Computed values

The (11-20) surface of MgGeSb2 (P3m1) (6.6 Å film) was studied in r²SCAN, where its work function Φ equals 5.0 eV.
A (10-11)-oriented surface of Mg2RhCu3 (No. 166) was studied in r2SCAN+rVV10, where its work function Φ equals 3.6 eV.
Within r²SCAN, the (114) surface of Mn4Fe3Al (Immm) is found to have a work function Φ of 4.5 eV.
A (10-11)-oriented surface of SnV2O6 (No. 162) (terminated by O over O and V) was studied in r²SCAN, where its work function Φ equals 5.3 eV.
A (001)-oriented surface of Y5Zn4Al (No. 123) (terminated by Y over Zn, Y and Al) was studied in r²SCAN, where its work function Φ equals 3.1 eV.
Within r²SCAN, a (0001)-oriented surface of NiAs-type PtSb (No. 194) (terminated by Pt over Sb) is found to have a work function Φ of 4.6 eV.
The (110) surface of Ca6In2O (Fm-3m) (ending in half a plane of Ca over Ca2In2O) was studied in r²SCAN, where its work function Φ equals 2.8 eV.
Within GGA-PBEsol, a (20-21)-oriented surface of Pm3Er (No. 194) is found to have a work function Φ of 3.1 eV.
A (001)-oriented surface of Ta2GaSb3 (No. 115) was studied in r²SCAN, where its work function Φ equals 4.9 eV.
A (10-1)-oriented surface of ordered Mg1.5Zn0.5Au3 (No. 11) was studied in r²SCAN, where its work function Φ equals 4.5 eV.
A (100)-oriented surface of stannite-type Cu2HgGeS4 (film thickness 8.2 Å) was studied in HSE, where its work function Φ equals 6.2 eV.
Within r²SCAN, a (101)-oriented surface of Y5Al (No. 123) (terminated by Y over Y and Y) is found to have a work function Φ of 3.1 eV.
Within r²SCAN, a (331)-oriented surface of Heusler Ni2VAl (spin polarisation off) is found to have a work function Φ of 4.7 eV.
The (112) surface of LaPd2Al2 (P4/nmm) was studied in r²SCAN, where its work function Φ equals 3.7 eV.
Within r²SCAN, the (10-11) surface of Co3GaGe2 (P6/mmm) (ending in Ge over CoGa) is found to have a work function Φ of 4.8 eV.
Within r²SCAN, the (111) surface of Heusler Co2FeGe (Fm-3m) (ending in half a plane of Ge over Co) is found to have a work function Φ of 4.7 eV.
A (0001)-oriented surface of MnFe2Ni2 (No. 166) (film thickness 4.0 Å) was studied in r²SCAN, where its work function Φ equals 3.6 eV.
Within r²SCAN, a (11-22)-oriented surface of hexagonal Mg2Ni (spin polarisation off) is found to have a work function Φ of 3.8 eV.
Within r²SCAN, the (11-20) surface of PrMgPt (P-62m) (ending in half a plane of Mg over 2 Pr) is found to have a work function Φ of 2.7 eV.
A (011)-oriented surface of orthorhombic iridium monosilicide was studied in r²SCAN, where its work function Φ equals 4.8 eV. In experiments on IrSi (Pnma), the work function is 5.08 eV (photoemission in UHV).
A (010)-oriented surface of Zr2CuZn3 (No. 25) (terminated by ZrZn2 over ZrCuZn) was studied in r²SCAN, where its work function Φ equals 4.4 eV.
Within r²SCAN, a (111)-oriented surface of CsCl-type LaCd (No. 221) (terminated by Cd over La) is found to have a work function Φ of 3.5 eV.
A (10-10)-oriented surface of ScRu6P4 (No. 187) (terminated by 2 P over Ru) was studied in r²SCAN, where its work function Φ equals 5.1 eV.
Within r²SCAN, a (10-10)-oriented surface of LiDySn (No. 186) (terminated by 2 Dy over Li2Sn2) is found to have a work function Φ of 2.6 eV.
A (10-10)-oriented surface of D019 Fe3Sn (No. 194) (terminated by Sn over Fe) was studied in r²SCAN, where its work function Φ equals 4.5 eV.
A (001)-oriented surface of YNiGe (No. 62) (terminated by half a layer of Y over NiGe) was studied in r²SCAN, where its work function Φ equals 3.6 eV.
Within r²SCAN, a (110)-oriented surface of ScV2Ga4 (No. 139) (terminated by ScGa2 over Ga) is found to have a work function Φ of 4.1 eV.
Within r²SCAN, a (10-11)-oriented surface of Sc8C4N (No. 166) (terminated by half a layer of Sc over 2 C, 4 Sc and C2N) is found to have a work function Φ of 3.0 eV.
Within HSE, a (010)-oriented surface of LaY2RhPd2Sn3 (No. 38) (film thickness 12.9 Å) is found to have a work function Φ of 3.2 eV.
A (210)-oriented surface of MgHfIr2 (No. 225) was studied in r²SCAN, where its work function Φ equals 3.9 eV.
Within r²SCAN, a (100)-oriented surface of ScNiSn (No. 62) (spin polarisation off) is found to have a work function Φ of 2.9 eV.
Within r2SCAN+SOC, Ti substituting for Zr (next to 6 S) in a sheet of Hf3Zr2S8Te2 (1 in 4) is found to have a work function Φ of 5.2 eV.